Calculated properties

DFT (PBEsol) gives Ge6Si3C (R3m) (+2.4% biaxial strain in the (0001) plane, other dimensions held) a density of states N(E) averaged over approximately E_F ± 0.2 eV of 0.063 states/eV per atom, a strain energy per atom of 13.80 meV per atom and a mean in-plane stress (negative in compression) of 4.463 GPa.
DFT (PBEsol) predicts that Y2ScInN4 (Cmmm) has an effective mass of electrons of 0.25 m0.
DFT (r2SCAN) predicts that TiIr2Cu (P4/mmm) has a bare conduction-electron plasma energy E_p of 4.49 eV, a smallest principal value of unscreened ħω_p of 3.24 eV, an energy of the lowest plasmon mode of 23.18 eV, a solar absorptance of an opaque sample of 37 %, a T_vis of a 10 nm film of 8 % and a hyperbolic spectral bandwidth Δ(ħω) of 0.00 eV.
r2SCAN+U predicts that KCe(CO3)2 (C2/c) has a magnetic moment on the cerium atom of 0.95 μB.
DFT (r2SCAN) predicts that Sb-121 Mossbauer data on Hf4SiC2Sb (P-6m2) has a Sb IS vs. InSb of 0.49 mm/s, a signed quadrupole coupling constant (QCC) of Sb of 8.22 mm/s, a principal EFG component V_zz at the Sb site of -18.7 ×10²¹ V/m² and an antimony electric field gradient (EFG) asymmetry parameter of 0.00.
r2SCAN+rVV10 predicts that α-GeSe (Pnma) (remark: without LO-TO splitting) has a maximum zone-center phonon frequency (no LO-TO splitting) of 235 1/cm. In experiments on GeSe (gamma, hexagonal layered, P63mc), the highest zone-centre phonon is 269 cm⁻¹ (Raman spectroscopy).
DFT (PBEsol) gives GeAs2S2Te2 (Pmm2) a density of states N(E) averaged over approximately E_F ± 0.4 eV of 0.311 states/eV per atom.
MS-PBEl gives TaWAs2 (Pmc2_1) (1:1 superlattice) a heat of formation of -0.3 eV atom⁻¹.
HSE06+BSE gives KAlSe2O8 (C2/m) an exciton binding energy (lowest direct state) of 2.260 eV, a lowest bright exciton energy of 3.743 eV and a 589 nm refractive index with excitonic contributions included of 1.691.
PBEsol on HSE06 bands with spin–orbit coupling predicts that CaIn2P2 (R-3m) (remark: doubtful) has a hole mobility perpendicular to the c axis at 300 K of 137.6 cm² V⁻¹ s⁻¹.
r2SCAN+rVV10 predicts that C4H6PtS6 (P2_1/c) has an electron DOS effective mass of 2.6 m0, a N_C (300 K) of 1.1e+20 cm^-3, an E_CB2 − E_CB1 of 0.00 eV, an effective hole mass of 2.2 m0, a hole density-of-states effective mass of 3.1 m0 and an effective density of states in the valence band at 300 K of 1.4e+20 cm^-3.
DFT (r2SCAN) gives Hf2TiNi2Pd2As4 (Pm) a Fermi-level DOS projected onto Hf 5d orbitals (per eV per Hf atom) of 0.13, a Fermi-level DOS projected onto Ti 3d orbitals (per eV per Ti atom) of 0.24, a Fermi-level DOS projected onto Ni 3d orbitals (per eV per Ni atom) of 0.12, a Fermi-level DOS projected onto Pd 4d orbitals (per eV per Pd atom) of 0.051, a Fermi-level DOS projected onto As 4s orbitals (per eV per As atom) of 0.003 and a Fermi-level DOS projected onto As 4p orbitals (per eV per As atom) of 0.055.